Simulation summary

We ran r2SCAN+rVV10 on tetragonal Ca₃EuSb₂O (I4mm, No. 107) and found that its volume is 25.9 Å³/atom.
We ran r²SCAN on rhombohedral VTiCN (R3m, No. 160) and found that its volume is 9.3 Å³/atom.
We ran r2SCAN+rVV10 on monoclinic C₁₂H₆N₄O₂S₂ (P2₁/c, No. 14) and found that its volume is 11.1 Å³/atom.
When SrAuAs (P63/mmc) is calculated with r²SCAN, the volume is 24.8 Å³/atom.
When titanite-type CaGe2O5 (C2/c) (-1% uniaxial strain along [010]) is calculated with PET-OMat-S (machine-learned potential), the volume is 11.8 Å³/atom. Experimentally, unstrained CaGe2O5 (P1) has a volume of 11.28 Å³/atom (diffraction).
We ran r²SCAN on monoclinic Cu-Ag-Au compound CuAgAu (C2/m, No. 12) and found that its volume is 15.4 Å³/atom.
We ran rSCAN on tetragonal iridium sulfide (IrS₂) (P4₂/mnm, No. 136) and found that its volume is 17.6 Å³/atom. As measured, IrS2 (Pnma) has a volume of 16.54 Å³/atom (diffraction).
When tetragonal plutonium ruthenium platinum silicide (Pu₂RuPt₃Si₄) (P4̄m2, No. 115) is calculated with r²SCAN, the volume is 17.2 Å³/atom.
When Mn2Co2Ir2GaAl (P-4m2) is calculated with r²SCAN, the volume is 13.1 Å³/atom.
We ran PET-OMat-S (machine-learned potential) on monoclinic barium calcium zinc germanide (Ba₃CaZn₄Ge₄) (C2/m, No. 12) and found that its volume is 27.0 Å³/atom.
When orthorhombic strontium magnesium zinc fluoride (SrMgZn₂F₈) (Cmmm, No. 65) is calculated with r²SCAN, the volume is 13.0 Å³/atom.
We ran r²SCAN on ScSn2 (I41/amd) and found that its volume is 23.5 Å³/atom.
We ran r2SCAN-L on NbCu (P4/mmm) and found that its volume is 15.0 Å³/atom.
We ran r²SCAN on Zr4Fe7Si6 (Im-3m) and found that its volume is 14.2 Å³/atom.
When hexagonal Hf-In-Al compound Hf₄InAl (P6̄m2, No. 187) is calculated with r2SCAN+SOC, the volume is 20.6 Å³/atom.
We ran LAK on monoclinic NaSmP₂S₆ (P2₁/c, No. 14) and found that its volume is 22.7 Å³/atom. Measurements on NaSmP2S6 (P21/c) find a volume of 21.80 Å³/atom (diffraction).
We ran r2SCAN+rVV10 on orthorhombic thorium sulfide (Th₂S₃) (Pnma, No. 62) and found that its volume is 23.2 Å³/atom. Experiment gives it a volume of 23.61 Å³/atom (diffraction).
We ran r²SCAN on monoclinic Au₂ZnSnSeTe₃ (Cm, No. 8) and found that its volume is 30.1 Å³/atom.
We ran optB86b-vdW on rhombohedral Mg-Rh-Cu compound Mg₂RhCu₃ (R3̄m, No. 166) and found that its volume is 14.6 Å³/atom.
When tetragonal CdZn₄Te₄S (I4̄, No. 82) is calculated with r²SCAN, the volume is 27.6 Å³/atom.
When hexagonal lanthanum copper titanium sulfide (La₃CuTiS₇) (P6₃, No. 173) is calculated with r²SCAN, the volume is 23.1 Å³/atom.
When cubic V-Ni compound V₃Ni (Pm3̄n, No. 223) is calculated with SevenNet-l3i5 (machine-learned potential), the volume is 12.8 Å³/atom.
We ran r²SCAN on orthorhombic beryllium zinc sulfide (BeZn₂S₃) (Imm2, No. 44) and found that its volume is 17.7 Å³/atom.
When triclinic ZnCd₃Ga₂N₂O₄ (P1, No. 1) is calculated with HSE06, the volume is 13.8 Å³/atom.